Simulation summary

Q: What does hybrid DFT (HSE06) give for BaCdCu₂Zn [F222]?
A: The calculated band gap is 0.00 eV.

Q: What does hybrid DFT (HSE06) give for Rb₄ScSbCl₁₂ [P4/mmm]?
A: The calculated band gap is 2.16 eV.

Task: estimate the DFT (PBEsol) result for ScHfRuFe [F-43m].
Answer: calculated band gap 0.00 eV

In experiments on Ag2WO4 (Fd-3m), the band gap is 3.21 eV (powder, diffuse reflectance).
Q: What does hybrid DFT (HSE06) give for gamma-Ag2WO4 [Fd-3m]?
A: The calculated band gap is 3.36 eV.

Task: estimate the hybrid DFT (HSE06) result for tetragonal CsN3 [I4/mcm].
Answer: calculated band gap 5.45 eV

Task: estimate the DFT (LDA) result for Au3Zn2Al [Cmmm] (at 10 GPa).
Answer: calculated band gap 0.00 eV

Task: estimate the hybrid DFT (HSE06) result for Na2MnGaF7 [P3121].
Answer: calculated band gap 4.63 eV

Q: What does hybrid DFT (HSE06) give for NaInAs [C2/m]?
A: The calculated band gap is 0.72 eV.

Task: estimate the hybrid DFT (HSE06) result for CsRbAu₄P₂ [I-4m2].
Answer: calculated band gap 1.44 eV

Task: estimate the DFT (r2SCAN) result for Sr₂Mg₄Zn₃Al [P-4m2].
Answer: calculated band gap 0.00 eV

Q: What does hybrid DFT (HSE06) give for La4SnAs2S [P2/m]?
A: The calculated band gap is 0.00 eV.

Task: estimate the SOGGA result for CdSbO₂Cl [C2/m].
Answer: calculated band gap 1.60 eV

Task: estimate the hybrid DFT (HSE06) result for Zr₃WN₆ [Cmc2₁].
Answer: calculated band gap 2.65 eV

Task: estimate the BLYP result for barium iron tantalate [P4/mmm] ((001)-plane biaxial strain: +1.6%, cell clamped out of plane) (remark: not the ground state).
Answer: calculated band gap 0.00 eV

Q: What does DFT (r2SCAN) give for Mg₄NiAg₂ [R-3m]?
A: The calculated band gap is 0.00 eV.

Task: estimate the DFT (r2SCAN) result for the (010) face of Bi₂InS₄I [C2/m] (film thickness 7.9 Å).
Answer: calculated band gap 2.55 eV

Task: estimate the DD-r2SCANH result for Al(SO₄)(OH) [C2/c].
Answer: calculated band gap 10.75 eV

Q: What does hybrid DFT (HSE06) give for CaAsO3 [P-1]?
A: The calculated band gap is 5.36 eV.

Task: estimate the hybrid DFT (HSE06) result for ScInF4 [C2/c].
Answer: calculated band gap 3.67 eV

Task: estimate the DFT (PBEsol) result for Cs2H2SSe [Pm].
Answer: calculated band gap 2.82 eV

Q: What does r2SCAN+rVV10 give for InSbTe₃ [P2/m] (nonmagnetic calculation)?
A: The calculated band gap is 0.00 eV.

Q: What does an optimally tuned hybrid with spin-orbit coupling give for In₂GaAlAs₄ [I-4]?
A: The calculated band gap is 1.12 eV.

Task: estimate the hybrid DFT (HSE06) result for the (10-10) face of CaAg₂Ga [R-3m] (film thickness 6.5 Å).
Answer: calculated band gap 0.00 eV

Q: What does hybrid DFT (HSE06) give for EuGeN₂ [I-42d]?
A: The calculated band gap is 2.26 eV.